DFT results

α-TeO$_{2}$ / LAK / volume per atom 15 Å3/atom; vs measured: volume 14.70 Å³/atom (diffraction)
ScMoO4 (P-1) / r2SCANh / volume per atom 11 Å3/atom
AuAsSe (P1) / DFT (r2SCAN) / volume per atom 23 Å3/atom
Pt$_{4}$Pd$_{3}$Si (I4/mmm) / hybrid DFT (HSE06) / volume per atom 15 Å3/atom
Ca$_{2}$Ga$_{2}$GeO$_{7}$ (P2$_{1}$) / DFT (r2SCAN) / volume per atom 13 Å3/atom
Hf$_{3}$Ge$_{2}$ (P4/mbm) / DFT (r2SCAN) / volume per atom 19 Å3/atom
ordered Ba$_{0.5}$Ca$_{0.5}$CuP (P$\bar{3}$m1) / PET-MAD-S 1.6 (machine-learned potential) / volume per atom 21 Å3/atom
FeSnF$_{4}$ (P$\bar{1}$) / r2SCAN+U / volume per atom 14 Å3/atom
VWGe$_{4}$ (C2/m) / optB88-vdW / volume per atom 16 Å3/atom
ZrNbCoSi$_{2}$ (I$\bar{4}$m2) / mBEEF / volume per atom 16 Å3/atom
K2CrNp2Se6 (C2/m) / r2SCAN+rVV10 / volume per atom 30 Å3/atom
Al$_{6}$N$_{2}$P$_{3}$As (P3m1) / DFT (PBEsol) / volume per atom 17 Å3/atom
ordered Ca$_{2}$Mg$_{0.5}$Zn$_{0.5}$ (F$\bar{4}$3m) / DFT (r2SCAN) / volume per atom 33 Å3/atom
LuPuSe$_{2}$ (R$\bar{3}$m) / DFT (r2SCAN) / volume per atom 24 Å3/atom
Fe4Pt (I4/m) / DFT (r2SCAN) / volume per atom 13 Å3/atom
MgCd$_{3}$Zn$_{2}$S$_{6}$ (P3m1) / PET-OMAD-S+D3(BJ) (machine-learned potential) / volume per atom 22 Å3/atom
PbS$_{2}$ (P$\bar{3}$m1) / r2SCAN+rVV10 / volume per atom 24 Å3/atom
Ba$_2$LaO$_6$Ru (R$\bar{3}$, rhombohedral), biaxial ε$_∥$ = -0.75%, (0001) plane / DFT (PBEsol) (remark: not the ground state) / volume per atom 15 Å3/atom; vs measured: unstrained Ba2LaO6Ru (P-1): volume 15.59 Å³/atom (diffraction)
Ti3SnO8 (P-421m) / DFT (r2SCAN) / volume per atom 11 Å3/atom
KMgMoCl$_{6}$ (P$\bar{3}$1c) / r2SCAN+U+rVV10 / volume per atom 27 Å3/atom
PbBiO$_{2}$Br (I4mm) / DFT (r2SCAN) / volume per atom 21 Å3/atom
Al$_{2}$BSb$_{3}$ (I$\bar{4}$m2) / TM / volume per atom 25 Å3/atom
Mg$_{3}$Ga$_{3}$Si$_{2}$SbO$_{14}$ (P321) / DFT (PBEsol) / volume per atom 11 Å3/atom
PbP (P$\bar{3}$m1) / optB86b-vdW / volume per atom 24 Å3/atom